First-principles data

HSE06 with spin-orbit coupling predicts that rhombohedral RbCd₄As₃ in R3̄m has a SOC-included electronic gap at the HSE06 level of 0.00 eV and a signed inversion gap at the HSE06 level (positive if normal, negative if inverted) of -0.04 eV.
DFT (r2SCAN) gives hexagonal Sc₄InN₃(101̄0) in P6₃/mmc (In (out of Sc₂InN₂) termination above 2 Sc (out of Sc₄N₂), 2 N (out of Sc₂InN₂), Sc₂In (out of Sc₂InN₂), Sc₂N₂ (out of Sc₄N₂), Sc₂N₂ (out of Sc₂InN₂) and Sc₂InN₂) a mean tensile surface stress (τ11 + τ22)/2 of 2.8 N/m.
MACE-MPA-0 (machine-learned potential) predicts that Nb2Cr3Mo4 in P-3m1 has a polycrystalline shear modulus in the Voigt-Reuss-Hill approximation of 88.90 GPa, an E_VRH of 241.1 GPa, an elastic stiffness constant C11 of 392.7 GPa, an elastic stiffness constant C12 of 200.9 GPa, an elastic stiffness constant C13 of 245.2 GPa and an elastic stiffness constant C33 of 349.5 GPa.
DFT (r2SCAN) predicts that C40 TaSi2 in P6422 has a λ of 0.38, a partial λ of the lowest three phonon branches relative to λ_tot of 31 %, a superconducting critical temperature Tc of 0.27 K, a superconducting Tc from anisotropic theory of 0.29 K, a superconducting transition temperature from the McMillan formula of 0.32 K and an Allen–Dynes Tc of 0.32 K. In the lab, it shows a superconducting temperature of 0.35 K (on a single crystal).
hybrid DFT (HSE06) gives triclinic Sr₄Cr₃O₉ in P1 a largest unsigned sphere-projected magnetic moment among chromium sites of 2.36 μ_B.
DFT (r2SCAN) predicts that YPt₂ on AlGaSb₂(110) has an interfacial energy γ of 0.32 J m-2.
r²SCAN + SOC gives orthorhombic AuScSnSeS₂ in Cmcm a magnitude of the valence-band spin splitting of 0.00 meV, a spin-splitting coefficient αVB of 0.00 eV Å, a conduction-electron spin splitting of 0.00 meV and a conduction-band spin-splitting coefficient α of 0.00 eV Å.
r²SCAN+rVV10 predicts that orthorhombic Rb₂PtTeS in Imm2 has a theoretical direct gap Eg,dir with spin-orbit coupling included of 1.65 eV.
r²SCAN + SOC predicts that wurtz-stannite Ag₂CdSiS₄ has an intrinsic Seebeck coefficient along the a axis at 900 K of -425 μV/K, an intrinsic b-axis thermopower at 900 K of -706 μV/K and a thermopower S (undoped, c direction, 900 K) of -769 μV/K.
OFR2 gives tetragonal TaPt₄(101) in I4/m (slab thickness = 13.3 Å) a workfunction of 5.0 eV.
r²SCAN+U gives monoclinic Mo₃(PO₄)₄ in P2₁/c an electron occupation of the 4d subshell per molybdenum atom of 3.7, a Mo 4d-band center vs. VBM (occupied states) of -4.19 eV, an electron occupation of the 3p subshell per phosphorus atom of 1.0, a P 3p-band center vs. VBM (occupied states) of -6.65 eV, an electron occupation of the 2p subshell per oxygen atom of 5.0 and an O 2p-band center vs. VBM (occupied states) of -4.41 eV.
r²SCAN+rVV10 gives monoclinic BaPtCuBi₂ in P2₁/m a density of states at the Fermi level of 0.37 per eV per atom.